| Crystal | Symmetry | Case | Method | Remark | Result | observed |
|---|---|---|---|---|---|---|
| cubic Na6MnCl8 | Fm-3m, cubic | - | HSE06 | - | theoretical Eg^dir 5.44 eV | - |
| tetragonal CsTiS2 | I-4m2, tetragonal | - | HSE06 | - | mean atomic volume 28.5 Å³/atom | - |
| Hg2Cd2ZnTe5 | I-4m2 | - | r2SCAN+rVV10 shifted to the HSE06 gap | - | refractive index in the long-wavelength limit 3.02; high-frequency dielectric constant 9.12; RI at 589 nm 3.29; birefringence in the long-wavelength limit 0.020; 589 nm birefringence 0.087; direct absorption onset at α = 1 μm⁻¹ 0.93 eV | - |
| InGaAs2(100) [zincblende (110)]/AlWO4(20-1) interface | - | - | r2SCAN+rVV10 | - | work of separation per unit area 0.422 J m-2; shortest film–substrate distance 2.29 Å; interface dipole -0.695 eV | - |
| tetragonal LaPd4In8 | I4/mmm, tetragonal | - | r2SCAN | - | small-sphere absorption in water over the 400–700 nm range 16 μm²/μm³; small-sphere absorption in water over the 700–1350 nm range 4.3 μm²/μm³ | - |
| cubic NaSr4Ta3O12 | Im-3m, cubic | - | r2SCAN+rVV10 | doubtful | mh* (harmonic average over directions) 2.736 m_0 | - |
| AcZn2VN4 | I-42m | - | r2SCAN | - | in-plane electron effective mass m*ab 1.5 m_0; conduction-band effective mass along c 0.67 m_0 | - |
| D019 Fe3Sn | P63/mmc, hexagonal | +5.4% shear strain between [11-20] and [0001] | HISS | - | net magnetization 2.23 μB/atom | unstrained Fe3Sn (P63/mmc): saturation moment per atom = 1.7 μB (single crystal, 2 K, SQUID magnetometry) |
| B1 BaO | - | - | HSE06 | - | static εr 67.1 | static permittivity = 34 (at 248 and 333 K, 600 MHz) |
| monoclinic Sc2TiNbN4 | P2/m, monoclinic | - | r2SCAN | - | elastic constant C46 26.8 GPa | - |
| Pd2InGa2 | P-3m1 | - | r2SCAN | - | N_4d(EF) of Pd in states/(eV·Pd atom) 0.17; N_5s(EF) of In in states/(eV·In atom) 0.076; N_5p(EF) of In in states/(eV·In atom) 0.25; N_4s(EF) of Ga in states/(eV·Ga atom) 0.088; N_4p(EF) of Ga in states/(eV·Ga atom) 0.23 | - |
| MnP-type ZrTe | Pnma, orthorhombic | - | LDA | - | mean atomic volume 23.5 Å³/atom | volume = 24.20 Å³/atom (293 K, diffraction) |
| PtCu3 | Pm-3m | - | revTPSS | - | lattice constant a 3.662 Å | a = 3.68 Å (cP4) |
| tetragonal LaMnRuGe2 | I-4m2, tetragonal | - | r2SCAN | - | Fermi-level density of states 0.33 per eV per atom | - |
| orthorhombic MgNi5 | Cmmm, orthorhombic | - | r2SCAN | - | saturation magnetisation μ_0M_s 0.47 T; spin polarization of the density of states at the Fermi level -65 % | - |
| amorphous La2O3 | - | interstitial chlorine, mean over sites, Fermi level at the valence band's top, against Cl2 molecules | r2SCAN | the same calculation in HSE06 failed its lab check; a learned potential made the glass | ΔHf of the defect, charge state 0 -0.71 eV; ΔHf of the defect, charge state -1 -0.44 eV | - |